Task: estimate the PBEsol result for L12 Al3Sc (Pm-3m).
Answer: lowest optical phonon frequency at Γ (imaginary shown as negative) 241.1 cm^-1, average linear CTE at 300 K 12.53 10⁻⁶/K, macroscopic Grüneisen parameter at 300 K 1.564, CP(T = 300 K) 91.08 J/(mol K) and standard entropy at 298.15 K 93.36 J/(mol K)
In experiments on it, the linear thermal expansion coefficient is 16 10⁻⁶/K (polycrystal, 298 to 1173 K, push-rod dilatometry).

Q: What does PBEsol, harmonic give for NbRh (P4/mmm)?
A: The ratio of upper to lower edge frequency of the lowest phonon band gap (PBEsol, 1 if no gap) is 1, the phonon zero-point energy (ZPE) with the PBEsol functional is 28.7 meV per atom and the PBEsol vibrational entropy S_vib at 298 K is 69.8 J/(mol K).

Q: What does PET-OMAD-S (machine-learned potential) give for wurtzite CdS (P63mc) (at 3 GPa)?
A: The lowest optical phonon frequency at Γ (imaginary shown as negative) is 33.65 cm^-1, the average linear CTE at 300 K is 0.846 10⁻⁶/K, the macroscopic Grüneisen parameter at 300 K is 0.116, the CP(T = 300 K) is 45.86 J/(mol K) and the standard entropy at 298.15 K is 72.52 J/(mol K).
In the lab, CdS (P63mc) at ambient pressure shows a Grüneisen parameter of 0.61 (298 K) and a heat capacity of 47.6 J/(mol K) (300 K). In the lab, CdS (wurtzite, P63mc) at ambient pressure shows a linear thermal expansion coefficient of 4 10⁻⁶/K and a standard entropy of 71 J/(mol K) (298 K).

Q: What does PET-OMAD-S (machine-learned potential) give for AuInO2 (P63/mmc)?
A: The lowest optical phonon frequency at Γ (imaginary shown as negative) is 40.95 cm^-1, the average linear CTE at 300 K is 5.548 10⁻⁶/K, the linear thermal expansion coefficient perpendicular to the c axis at 300 K is 6.614 10⁻⁶/K, the αc at 300 K is 3.415 10⁻⁶/K, the macroscopic Grüneisen parameter at 300 K is 0.890 and the CP(T = 300 K) is 82.28 J/(mol K).

Q: What does PET-OMAD-S (machine-learned potential) give for LaRbS2 (R-3m)?
A: The standard entropy at 298.15 K is 161.76 J/(mol K).

Q: What does PET-OMAD, anharmonic (SCPH), on a structure that the potential relaxed and DFT didn't give for Te3Tl2 (C2/c) (temperature: 600)?
A: The vibrational contribution to the free energy at 600 K by SCPH with a machine-learned force field (MLFF) is -316.0 meV per atom, the lattice vibrational entropy at T = 600 K (SCPH, ML force field) is 376.5 J/(mol K) and the temperature above which the structure is dynamically stable by SCPH with a machine-learning interatomic potential is 0.0 K.

Task: estimate the r2SCAN+rVV10, harmonic result for OsTi2 (I4/mmm).
Answer: r2SCAN first phonon gap ω_top/ω_bottom (no gap = 1) 1, zero-point energy EZP from r2SCAN phonons 38.1 meV per atom, r2SCAN vibrational entropy at 298 K 83.7 J/(mol K) and r²SCAN-calculated harmonic lattice heat capacity Cv at 298 K 68.7 J/(mol K)

Task: estimate the PBEsol result for tetragonal perovskite O3PbTi (at 20 GPa).
Answer: lowest optical phonon frequency at Γ (imaginary shown as negative) 11.70 cm^-1, average linear CTE at 300 K 3.380 10⁻⁶/K, macroscopic Grüneisen parameter at 300 K 0.886, CP(T = 300 K) 99.10 J/(mol K) and standard entropy at 298.15 K 118.90 J/(mol K)
In the lab, O3PbTi (P4mm) at ambient pressure shows a heat capacity of 104.4 J/(mol K) (298 K). In the lab, O3PbTi (macedonite, P4mm) at ambient pressure shows a standard entropy of 111.9 J/(mol K) (298.15 K). In the lab, O3PbTi (perovskite, P4mm) at ambient pressure shows a linear thermal expansion coefficient of -6 10⁻⁶/K (ceramic).